Values from experiment

formula & method & unit cell volume [Å³] \\
\hline
GdSb (Fm-3m, 8 atoms per cell, diffraction) & experiment & 240 \\
BaTiB2O6 (R-3, hexagonal axes, Z = 3, diffraction) & experiment & 358 \\
CeI3O9 (P21/c, 52 atoms per cell, 290 K, diffraction) & experiment & 813 \\
PbO (tetragonal, P4/nmm, 4 atoms per cell) & experiment & 79 \\
Ba2UP2O10 (P-1, 30 atoms per cell, 293 K, diffraction) & experiment & 466 \\
Ba3La2B4O12 (Pnma, Z = 4, diffraction) & experiment & 1190 \\
RbPrS2 (R-3m, hexagonal axes, Z = 3, 293 K, diffraction) & experiment & 353 \\
Al3Ba10Ge7 (P63/mcm, 40 atoms per cell, X-ray diffraction) & experiment & 1360 \\
Sr2IrO4 (K2NiF4-related, tetragonal, I41/acd, 56 atoms per cell, approximate, rounded value) & experiment & 786 \\
K2SO4 (Pnma, 28 atoms per cell, diffraction) & experiment & 434 \\
CsSbSe2 (P21/c, Z = 4, diffraction) & experiment & 570 \\
Bi8Te9 (R-3m, hexagonal axes, 51 atoms per cell, diffraction) & experiment & 1740 \\
NaCl (rock-salt, Fm-3m, 8 atoms per cell, extrapolated to 0 K) & experiment & 174 \\
BaIrP (P213, Z = 4) & experiment & 279 \\
InLi (Zintl phase, Fd-3m, 16 atoms per cell) & experiment & 313 \\
Na2S (C1, Fm-3m, Z = 4) & experiment & 278 \\
BaZrI6O18 (P-1, Z = 2, 298 K, diffraction) & experiment & 865 \\
C8H10BrN3O2 (Cc, Z = 4, 100 K, diffraction) & experiment & 947 \\
C15H26O3S (P1, 45 atoms per cell, 293 K, diffraction) & experiment & 385 \\
La2In8Rh (P4/mmm, 11 atoms per cell, 293 K, diffraction) & experiment & 272 \\
Mn4Ta2O9 (hexagonal, Mn4Nb2O9 type, P-3c1, Z = 2) & experiment & 354 \\
LiKSO4 (P63, Z = 2) & experiment & 198 \\
CeSnPt (Pna21, Z = 4, diffraction) & experiment & 277 \\
KBiSe2 (R-3m, hexagonal axes, 12 atoms per cell, 298 K, synchrotron powder diffraction) & experiment & 363 \\
VF3 (R-3c, hexagonal axes, Z = 6) & experiment & 311 \\
FeCl2 (CdCl2 type, R-3m, hexagonal axes, Z = 3, 298 K) & experiment & 197 \\
CeZn11 (BaCd11 type, I41/amd, Z = 4, X-ray powder diffraction) & experiment & 780 \\
HoSnRh (P-62m, Z = 3, diffraction) & experiment & 186 \\
Tb2Al6Si4Pt (R-3m, hexagonal axes, 39 atoms per cell, 293 K, diffraction) & experiment & 762 \\
NiFe2O4 (spinel, Fd-3m, Z = 8) & experiment & 581 \\
Cs2NaSbCl6 (Fm-3m, Z = 4, X-ray powder diffraction) & experiment & 1250 \\
LaP2 (Cc, Z = 16, diffraction) & experiment & 1090 \\